First-principles data

ordered AlP₀.₅Sb₀.₅ (P4̄m2, #115), -1.2% uniaxial strain along [110] / GGA-PBEsol / frequency of the lowest Γ-point optical mode (negative values denote imaginary frequencies) 88.98 1/cm / directionally averaged lattice thermal conductivity κ_L at room temperature 31.72 W/mK / κ_ph(300 K) perpendicular to the c axis 35.31 W/mK / phonon thermal conductivity along the c-axis at room temperature 24.54 W/mK / average κ_L at room temperature (isotopically pure) 32.44 W/mK
antifluorite lithium telluride, +1.2% uniaxial strain along [111] / PET-OMAD-S+D3(BJ) (machine-learned potential) / volume per atom 20.9 Å3/atom; vs measured: unstrained Li2Te (Fm-3m): volume 22.93 Å³/atom (diffraction)
AlCu (R3̄m, #166), (112̄0)-oriented surface, 8.2 Å film / GGA-PBEsol / mean nearest-neighbor separation 2.532 Å / slab thickness between the outermost nuclei 6.999 Å / shortest interatomic contact 2.445 Å
NiAs-type zirconium monotelluride / GGA-PBEsol / phonon-induced electrical resistivity parallel to the basal plane at room temperature 31.25 μΩ·cm / c-axis electron-phonon resistivity at room temperature 27.59 μΩ·cm / EPC constant λ 0.198 / electron mean free path at room temperature 12.47 nm
NiMn2O6 (Pnnm), element: Li / r²SCAN+U / average Li binding energy at interstitial sites 3.96 eV per atom / average Li intercalation voltage 3.96 V / volume expansion upon Li insertion 15.0 % / lithium atoms accommodated per host formula unit 2 / E_hull of the Li-filled phase (that phase excluded from the hull) 52 meV per atom
CrPt₆Ga (Fm3̄m, #225) / GGA-PBE / heat of formation -0.33 eV per atom
TaW₂ (I4/mmm, #139) / GGA-PBEsol / frequency of the lowest Γ-point optical mode (negative values denote imaginary frequencies) 162.4 1/cm / phonon-induced electrical resistivity parallel to the basal plane at room temperature 3.358 μΩ·cm / c-axis electron-phonon resistivity at room temperature 4.012 μΩ·cm / EPC constant λ 0.153 / electron mean free path at room temperature 29.04 nm
Tl2Cd3Se4 (P-3m1) / a Pourbaix diagram (r²SCAN+rVV10, with tabulated energies of ions and oxides) / highest atomic fraction in aqueous or gaseous species (excluding O and H atoms) at pH 7 over the potential range −0.7 to 0.7 V 100 % / Pilling–Bedworth ratio for the O-containing solids formed at the material's least stable point from −0.7 to 0.7 V at pH 7 0.0 / maximum Pourbaix decomposition energy at pH 7 from −0.7 to 0.7 V 0.50 eV per atom
GaAl2N3 (I-4m2) / PET-OMAD-S (machine-learned potential) / K_0 190 GPa
YLuSe₂F₂ (R3̄m, #166), (112̄0)-oriented surface, 8.1 Å film / GGA-PBEsol / calculated minimum direct energy gap 2.367 eV
PtP4F12 (I-43m) / r²SCAN+D4 / volume per atom 15.6 Å3/atom
YSbTe (I4/mmm, #139), face: (0 0 1) / a learned potential, on slabs that it relaxed and DFT didn't / area-weighted surface energy of the Wulff shape (MLIP-relaxed slabs, no DFT relaxation) 0.64 J m⁻² / relative area of the predominant {hkl} family on the equilibrium crystal shape (ECS), from MLIP-optimized slabs without DFT reoptimization 37 % / equilibrium crystal shape (ECS) flatness (slabs relaxed by ML potential, not DFT) 1.2 / Wulff shape elongation (MLIP-relaxed slabs, no DFT relaxation) 1 / ECS sphericity from MLFF-relaxed slabs without DFT relaxation 0.86 / relative area of the {001} form in the equilibrium morphology (slabs optimised with a machine-learning force field, not by DFT) 31 %
Li2RaZnAs2 (P3m1) / r²SCAN / heat of formation -0.88 eV per atom
BaNCSCl (P2₁/m, #11), (010)-oriented surface, 4.6 Å film / RPBE / surface electron affinity 2.05 eV
hafnium oxide (P4₂/nmc, #137) / GGA-PBEsol / average high-frequency dielectric constant 5.133 / zero-frequency electronic refractive index (directional average) 2.266 / optical birefringence (extraordinary minus ordinary) -0.105; vs measured: HfO2 (phase not stated): electronic permittivity 4 (from refractive index squared), refractive index 2.08 (at 480 nm)
arsenic (Cmce, #64), free-standing 2D crystal, 3 layers / rev-vdW-DF2 / cleavage energy 0.54 J m⁻²
lutetium dihydride (Fm3̄m, #225), on the lattice of LaH2 / GGA-PBEsol / ρ(300 K) 52.5 μΩ·cm; vs measured: unstrained LuH2 (cubic fluorite, Fm-3m): resistivity 9.3 μΩ cm (295 K, four-probe resistivity)
NbSSe (P63mc), sheet, 4 layers / PBE+D3(BJ) / cleavage energy 0.57 J m⁻²
Bi₂InSb₃Te₉, free-standing 2D crystal / revPBE (remark: doubtful) / VBM depth below vacuum 4.89 eV
Bi₂InS₄Cl (C2/m, #12) / r²SCAN+rVV10 / theoretical density 5.81 g cm⁻³ / decomposition energy ΔE_d (compound minus competing phases) 17 meV per atom / crystal binding energy relative to isolated atoms 3.37 eV per atom
LiBiF6 (R-3) / r²SCAN+rVV10 / K_0 28 GPa
ordered BaMn₂Sb₀.₅P₁.₅ (P4mm, #99) / r²SCAN+rVV10 / total magnetic moment per atom 0.00 Bohr magnetons per atom
ordered PbS₀.₅Se₀.₅ (P3m1, #156) / PBEsol+SOC / direction-averaged hole mass m_h (harmonic mean) 0.275 m₀
antifluorite lithium selenide, at 6 GPa / PBE+D3 / calculated band gap 3.23 eV
CuNi₃Sn₂S₈ (Imm2, #44) / PBEsol+DMFT at 600 K with a fixed double counting, paramagnetic / band gap of the paramagnetic state from DMFT 0.0 eV / mass renormalisation factor within DMFT 1.7 / Sommerfeld coefficient γ per formula unit from DMFT 29.5 mJ/(mol K²) / maximum instantaneous local moment along a single axis (DMFT) 1.17 μB / largest persistent on-site moment along one axis in the paramagnetic DMFT solution 0.5 μB
Hf2Be2I (P-6m2) / GGA-PBE / total magnetic moment per atom 0.00 Bohr magnetons per atom
SnGe2SeTe2 (P3m1), (11-20) surface, 8.3 Å film / MACE-MPA-0 (machine-learned potential) / surface energy 0.22 J m⁻²
Sc2GaN3 (Immm) / MACE-MPA-0 (machine-learned potential) / frequency of the lowest Γ-point optical mode (negative values denote imaginary frequencies) 73.13 1/cm
ZrMoN (P3m1, #156) / GGA-PBEsol / K_0 224 GPa
rocksalt titanium carbide (Fm3̄m, #225) / SCAN / density of states N(E) averaged over approximately E_F ± 0.4 eV 0.139 states/eV per atom
BN: monolayer hexagonal BN with 1 C and 1 O added, and 3 B removed, structure 771daf / r²SCAN / ΔE vs. initial structure -1.32 eV
strontium zirconate (P4mm, #99) / r²SCAN+rVV10 / calculated band gap 3.88 eV